Benchmark for cubic PbF2

Transverse speed of sound. Calculations give 1.79 km/s with SCAN, 1.71 km/s with optB86b-vdW, 1.77 km/s with r²SCAN, 1.71 km/s with optB88-vdW, 1.808 km/s with MACE-MPA-0 (machine-learned potential), 1.796 km/s with PET-MAD-S 1.6 (machine-learned potential), 1.77 km/s with LAK, 1.76 km/s with revTPSS, 1.74 km/s with PBEsol, 1.736 km/s with PBE, 1.69 km/s with RPBE, 1.747 km/s with LDA, 1.72 km/s with vdW-DF3-opt2 and 1.7 km/s with revPBE. Measurements give 1.717 km/s (fluorite, 300 K, Hill average of single-crystal elastic constants, ultrasonic pulse).

Highest zone-center phonon (calculated without LO-TO splitting). Calculations give 250.8 cm⁻¹ with PBEsol, 245 cm⁻¹ with r²SCAN+D4, 242 cm⁻¹ with HSE06, 239 cm⁻¹ with B3LYP, 243 cm⁻¹ with PBE0, 251.3 cm⁻¹ with WC, 260.2 cm⁻¹ with LDA, 249 cm⁻¹ with optB88-vdW, 237.5 cm⁻¹ with PBE, 238 cm⁻¹ with vdW-DF2, 227.6 cm⁻¹ with RPBE, 242 cm⁻¹ with revPBE+D3, 250 cm⁻¹ with r²SCAN and 239.4 cm⁻¹ with PW91. Experiment gives 257 cm⁻¹ (300 K, Raman scattering).

C12. Calculations give 59.8 GPa with r²SCANh, 54.3 GPa with revTPSS, 44.5 GPa with BLYP, 52.9 GPa with PBE0, 57.5 GPa with HSE06+D3, 63.2 GPa with SCAN, 59.44 GPa with PBEsol, 49.57 GPa with PBE, 59.2 GPa with r²SCAN, 38.7 GPa with RPBE, 70 GPa with LDA, 55.8 GPa with optB86b-vdW, 52.3 GPa with HSE06 and 57.2 GPa with rVV10. Measurements give 47.2 GPa (cubic, single crystal, 300 K), 46 GPa (cubic), 46.63 GPa (cubic, single crystal, 298 K) and 47.1 GPa (at room temperature).

Longitudinal speed of sound. Calculations give 3.77 km/s with r²SCAN+D3, 3.716 km/s with PET-MAD-S 1.6 (machine-learned potential), 3.602 km/s with PBE, 3.7 km/s with MS2, 3.81 km/s with SCAN, 3.75 km/s with r²SCAN, 3.55 km/s with BLYP, 3.5 km/s with BEEF-vdW, 3.65 km/s with optB88-vdW, 3.709 km/s with PBEsol, 3.64 km/s with optB86b-vdW, 3.46 km/s with revPBE, 3.425 km/s with PET-OMAD-S (machine-learned potential) and 3.83 km/s with LDA. In the lab it is 3.431 km/s (fluorite, 300 K, Hill average of single-crystal elastic constants, ultrasonic pulse), 3.407 km/s (fluorite, single crystal, 298 K, Hill average of single-crystal constants, resonance) and 3.43 km/s (fluorite, polycrystal).

C11. Calculations give 110 GPa with PBE0, 103.3 GPa with PBE, 116 GPa with r²SCAN+rVV10, 110 GPa with HSE06, 95.65 GPa with PET-OMAD-S (machine-learned potential), 107 GPa with rVV10, 107 GPa with optB86b-vdW, 95 GPa with revPBE, 113.3 GPa with r²SCAN, 106 GPa with rev-vdW-DF2, 123.7 GPa with LDA, 115 GPa with r²SCANh, 113.1 GPa with PBEsol and 107 GPa with optB88-vdW. Experiment gives 88.8 GPa (fluorite, single crystal), 91 GPa (cubic) and 96.1 GPa (at room temperature).

Grüneisen parameter at 300 K. Calculations give 3.024 with PBE, 2.574 with PBEsol, 2.58 with r²SCAN and 3.127 with PET-OMAD-S (machine-learned potential). In the lab it is 2.08 (fluorite, thermal expansion data) and 0.8 (fluorite, low-temperature limit).

Heat capacity at 300 K. Calculations give 74.82 J/(K mol PbF2) with r²SCAN, 75.12 J/(K mol PbF2) with PBEsol, 77.58 J/(K mol PbF2) with PBE and 78.09 J/(K mol PbF2) with PET-OMAD-S (machine-learned potential). Measurements give 17.75 cal/(mol K) (heat capacity, β, 298 K).

Bulk modulus. Calculations give 75.3 GPa with LAK, 76.8 GPa with MS2, 68.3 GPa with B3LYP, 72 GPa with PBE0, 64.3 GPa with revPBE+D3, 77.36 GPa with PBEsol, 67.63 GPa with PET-OMAD-S (machine-learned potential), 56.7 GPa with RPBE, 71.4 GPa with HSE06, 87.9 GPa with LDA, 80.16 GPa with AFQMC, 77 GPa with r²SCAN, 63.04 GPa with MACE-MPA-0 (machine-learned potential) and 60.7 GPa with BEEF-vdW. Experiment gives 60.7 GPa (β).

C44. Calculations give 21.4 GPa with AM05, 22.7 GPa with HSE06, 22.44 GPa with PBEsol, 20.9 GPa with PBE+D3, 21.4 GPa with vdW-DF3-opt2, 24.2 GPa with SCAN, 24.39 GPa with LDA, 17.9 GPa with PET-OMAD-S (machine-learned potential), 17.8 GPa with revPBE, 23.9 GPa with r²SCANh, 23.2 GPa with r²SCAN, 20.8 GPa with optB86b-vdW, 22.9 GPa with PBE0 and 20.35 GPa with PBE. Experiment gives 24.54 GPa (cubic, single crystal, 300 K).

Thermal expansion at 300 K. Calculations give 25.8 10⁻⁶/K with PBEsol, 34.6 10⁻⁶/K with PET-OMAD-S (machine-learned potential), 32.79 10⁻⁶/K with PBE and 24.82 10⁻⁶/K with r²SCAN. Measurements give 29 10⁻⁶/K (β, 300 K).